{"formula": "AlCdCuTe₃", "sg": "#8", "case": "hole carriers", "xc": "r2SCAN + SOC", "remark": "The undoped crystal's own electrons and holes change the coefficient by 10 μV/K or more up to 10¹⁸ per cm³ at 900 K, and the second set's often at heavier doping and lower temperature too. Those values hang on the gap, and on giving electrons and holes the same relaxation time. r2SCAN usually makes a gap too narrow. HSE06 gives these bands a gap of 1.36 eV", "Seebeck coefficient at 300 K and a carrier concentration of 1e+18 cm⁻³ [μV/K]": 426, "Seebeck coefficient at 300 K and a carrier concentration of 1e+19 cm⁻³ [μV/K]": 241, "Seebeck coefficient at 300 K and a carrier concentration of 1e+20 cm⁻³ [μV/K]": 110, "Seebeck coefficient at 300 K and a carrier concentration of 1e+21 cm⁻³ [μV/K]": 29}
{"formula": "InSbSe₂", "sg": "#166", "xc": "r2SCAN+rVV10", "shear modulus [GPa]": 24, "elastic modulus [GPa]": 61}
{"formula": "Cu3Sc2InO6", "sg": "C2/m", "xc": "MACE-MPA-0 (machine-learned potential)", "isotropic aggregate VS [km s⁻¹]": 2.705, "elastic Debye temperature θD [K]": 380.4}
{"formula": "K₂Mn₂S₆U", "sg": "#12", "xc": "HSE06", "theoretical band-gap energy [eV]": 0.1}
{"formula": "rhombohedral As₂Te₃", "case": "(0001) biaxial strain, ε = +0.8%", "xc": "PET-OMAD-S+D3(BJ) (machine-learned potential)", "mean atomic volume [Å3/atom]": 26, "measured": "unstrained As2Te3 (C2/m): volume = 28.25 Å³/atom (diffraction)"}
{"formula": "PSiTi₄", "sg": "#124", "xc": "r2SCAN", "Ti 3d electron count per atom (filled states)": 3.0, "barycentre of the filled part of the Ti 3d band referenced to the Fermi energy [eV]": -1.56, "Si 3p electron count per atom (filled states)": 3.1, "barycentre of the filled part of the Si 3p band referenced to the Fermi energy [eV]": -3.57, "P 3p electron count per atom (filled states)": 3.7, "barycentre of the filled part of the P 3p band referenced to the Fermi energy [eV]": -4.83}
{"formula": "At₆Cs₂LuNa", "sg": "#225", "xc": "r2SCAN+rVV10", "Cs 5p electron count per atom (filled states)": 6.0, "mean energy of the filled cesium 5p states measured from the valence band edge [eV]": -8.00, "Lu 5d electron count per atom (filled states)": 1.9, "mean energy of the filled lutetium 5d states measured from the valence band edge [eV]": -2.62, "Lu 4f electron count per atom (filled states)": 14, "mean energy of the filled lutetium 4f states measured from the valence band edge [eV]": -4.76}
{"formula": "Ag2TiCrS4", "sg": "P2/m", "xc": "MACE-MPA-0 (machine-learned potential)", "Voigt–Reuss–Hill shear modulus [GPa]": 18.56, "polycrystalline Young's modulus (Hill) [GPa]": 49.36, "isotropic Poisson ratio (VRH)": 0.330, "polycrystalline longitudinal elastic wave velocity vl [km s⁻¹]": 3.952, "isotropic aggregate VS [km s⁻¹]": 1.990, "elastic Debye temperature θD [K]": 246.2}